First-principles data

Calculations on zincblende aluminum phosphide with B3LYP yield a low-frequency dielectric constant of 9. Experimentally, it has a static permittivity of 9.8 (zincblende, 298 K).
With r²SCAN, we obtain for Hf5Pd3 (P4/mmm) an a-axis lattice constant of 3.261 angstrom, a c-axis length of 14.28 angstrom, a calculated density of 13.25 g/cm³ and a nearest-neighbor distance averaged over all atoms of 2.865 angstrom.
With r²SCAN, we obtain for GaHfS (P4/nmm) a barycentre of the filled part of the S 3p band referenced to the Fermi energy of -4.51 eV.
With RPBE, we obtain for Ti5Si3 (P63/mcm) an aggregate shear modulus of 90.8 GPa, a Young's modulus (isotropic average) of 222 GPa, a Poisson coefficient ν in the isotropic approximation of 0.221, a stiffness matrix element C11 of 268 GPa, a stiffness matrix element C12 of 104 GPa and a stiffness matrix element C13 of 49.6 GPa. Experiment gives Ti5Si3 (P63/mcm) a shear modulus of 96 GPa (single crystal, Hill average of elastic constants measured by resonance), a Young's modulus of 225 GPa (Mn5Si3 type), a Poisson's ratio of 0.22 (hexagonal D88 (Mn5Si3 type), single crystal, derived from measured single-crystal elastic constants), a C11 of 285 GPa (hexagonal Ti5Si3, 298 K), a C12 of 106 GPa (single crystal, rectangular parallelepiped resonance) and a C13 of 53 GPa.
Calculations on Sc2InSe (R3m) with r²SCAN yield a volume-normalized absorption cross section of a small nanosphere in water (400–700 nm) of 22 μm²/μm³ and a volume-normalized absorption cross section of a small nanosphere in water (700–1350 nm) of 6.8 μm²/μm³.
With HSE06, we obtain for lithium pyrosilicate (P-42_1m) an optical permittivity ε_opt of 2.52, an optical refractive index of 1.59, a refractive index anisotropy (Δn) of 0.006, a below-gap reflectance of 0.051 and an electronic polarizability αe of 11.5 Å³ per formula unit.
With r²SCAN, we obtain for Hf5Ru4Au (P4/mmm) a theoretical bandgap energy of 0.0 eV.
Calculations on InSe(0001) [P-6m2] on top of rhombohedral Al2O3(0001) with r²SCAN+rVV10 with HSE06 band edges yield a valence band lineup (InSe measured from Al2O3) of 1.61 eV and a conduction band lineup (InSe measured from Al2O3) of -5.48 eV.
Calculations on non-crystalline zinc hafnium silicon oxide (Hf/(Zn+Hf+Si) = 0.26, Si/(Zn+Hf+Si) = 0.05) with r²SCAN+rVV10 (remark: a learned potential made the glass) yield a mass density (ρ) of 6.62 g/cm³.
With r²SCAN + SOC, we obtain for Sr2PdTiO6 (I4/m) (remark: The undoped crystal's own electrons and holes change the coefficient by 10 μV/K or more up to 10¹⁸ per cm³ at 600 K and up to 10¹⁹ at 900 K, and the second set's often at heavier doping and lower temperature too. Those values, of which some even have their sign reversed, hang on the gap, and on giving electrons and holes the same relaxation time. r2SCAN usually makes a gap too narrow. HSE06 gives these bands a gap of 2.27 eV) a σaa/τ at zero doping and T = 600 K of 0.0024 ×10¹⁸ per Ω m s, a σaa/τ at zero doping and T = 900 K of 0.10 ×10¹⁸ per Ω m s, a σc/τ (undoped, 600 K) of 0.00097 ×10¹⁸ per Ω m s and a σc/τ (undoped, 900 K) of 0.060 ×10¹⁸ per Ω m s.
With r²SCAN, we obtain for FeRhIrAl (F-43m) (remark: metallic, and in good metals electrons carry most of the heat) a bulk/shear modulus ratio of 2.66, a longitudinal sound velocity of 5.43 km/s, a speed of sound (transverse waves) of 2.72 km/s, a Debye sound velocity vD of 3.05 km/s, a Debye temperature θD of 382 K and a minimum phonon thermal conductivity of 1.1 W m-1 K-1.
Calculations on Co2FeGa (Fm-3m) (double counting: fixed, bands: r2scan, kelvin: 600) with r²SCAN+DMFT at 600 K with a fixed double counting, paramagnetic, with an assumed rate for phonons yield an electrical resistivity at 600 K from dynamical mean-field theory of 201 μΩ·cm and a DMFT Seebeck coefficient at 600 K of -17.7 μV/K.
Calculations on Ba2Pd3AuSn4 (P-4m2) with r²SCAN yield a number of 5p electrons per barium atom in filled states of 6.0, a barycentre of the filled part of the Ba 5p band referenced to the Fermi energy of -13.47 eV, a number of 4d electrons per palladium atom in filled states of 9.4, a barycentre of the filled part of the Pd 4d band referenced to the Fermi energy of -3.06 eV, a number of 5d electrons per gold atom in filled states of 9.7 and a barycentre of the filled part of the Au 5d band referenced to the Fermi energy of -4.89 eV.
Calculations on VW8Mo4 (R-3m) with r²SCAN yield a number of 3d electrons per vanadium atom in filled states of 3.9, a barycentre of the filled part of the V 3d band referenced to the Fermi energy of -1.92 eV, a number of 5d electrons per tungsten atom in filled states of 4.9, a barycentre of the filled part of the W 5d band referenced to the Fermi energy of -3.01 eV, a number of 4d electrons per molybdenum atom in filled states of 5.2 and a barycentre of the filled part of the Mo 4d band referenced to the Fermi energy of -3.07 eV.
With r²SCAN, we obtain for ordered In0.5Al0.5P (I-42d) a bulk modulus K of 79 GPa.
Calculations on free carriers (electrons) in calcium magnesium oxide (Pnma) with r²SCAN + SOC yield an absolute Seebeck coefficient S(T = 900 K) at doping level N = 1e+18 cm⁻³ of -563 μV/K, an absolute Seebeck coefficient S(T = 900 K) at doping level N = 1e+19 cm⁻³ of -368 μV/K, an absolute Seebeck coefficient S(T = 900 K) at doping level N = 1e+20 cm⁻³ of -194 μV/K and an absolute Seebeck coefficient S(T = 900 K) at doping level N = 1e+21 cm⁻³ of -80 μV/K.